NbTi [P$\bar{6}$m2, No. 187], (3+3) SL / MS-B86bl / V/N: 17.9 Å³/atom
AmP$_{2}$O$_{7}$ [Pca2$_{1}$, No. 29] / DFT (r2SCAN) / V/N: 15.7 Å³/atom
GaPtV$_{2}$ [P4/mmm, No. 123] / DFT (r2SCAN) / V/N: 13.9 Å³/atom
AlMn$_{2}$MoB$_{4}$ [Pmmm, No. 47] / MACE-MPA-0 (machine-learned potential) / V/N: 9.1 Å³/atom
Au$_{2}$S [Pn$\bar{3}$m, No. 224] / PET-OMAD-S+D3(BJ) (machine-learned potential) / V/N: 23.2 Å³/atom [experiment: volume = 21.09 Å³/atom (diffraction)]
TlAgSr$_{2}$ [P2$_{1}$/m, No. 11] / DFT (r2SCAN) / V/N: 34.2 Å³/atom
FeRbCs$_{2}$Cl$_{6}$ [Fm$\bar{3}$m, No. 225] / r2SCAN+U+rVV10 / V/N: 31.9 Å³/atom
PtKRbP$_{2}$ [Cmcm, No. 63] / r2SCAN+rVV10 / V/N: 27.3 Å³/atom